Compound, Symmetry, Theory, Remark, E_f [eV/atom], experimental value
C16H14O4, P-1, r2SCAN+rVV10, -, -0.23, -
D022 VPt3, I4/mmm, DFT-r2SCAN, -, -0.52, formation enthalpy = -110 kJ/mol (direct synthesis calorimetry at 1473 K)
Ca2In2SeS4, P-3m1, r2SCAN+rVV10, -, -1.46, -
GdScV2O8, I-4m2, DFT-r2SCAN, -, -3.17, -
TaIr5Ga4, P4/mmm, DFT-r2SCAN, -, -0.52, -
ZnAlCrO4, Imma, r2SCAN+U, -, -2.62, -
glaserite-type K3Na(SeO4)2, -, DFT-r2SCAN, -, -1.54, -
Mg3IrAu2, P4/mmm, r2SCAN+rVV10+SOC, doubtful: it includes the strain energy of another functional's geometry, -0.49, -
CaRuF5, P2_1/c, DFT-r2SCAN, -, -2.85, -
Ti3Te4, R-3m, rev-vdW-DF2, -, -0.53, -
Sr2PdZnAl6, R-3, DFT-r2SCAN, -, -0.36, -
Si3N4, P6_3/m, DFT-r2SCAN, -, -1.22, "Si3N4 (P63): formation enthalpy = -828 kJ/mol (powder, 298.15 K, fluorine combustion calorimetry)"
CeMgI6, P-31m, r2SCAN+rVV10, -, -1.22, -
BaBi5, Immm, DFT-PBEsol, doubtful: it relaxed to a cell whose proportions differ from the given one's by over 8%, -0.33, -
Cs2(H3PO4)(SeO4), P21/c, DFT-r2SCAN, -, -1.61, -
In2GaSe3, C2/m, HSE06+D3(BJ), -, -0.60, -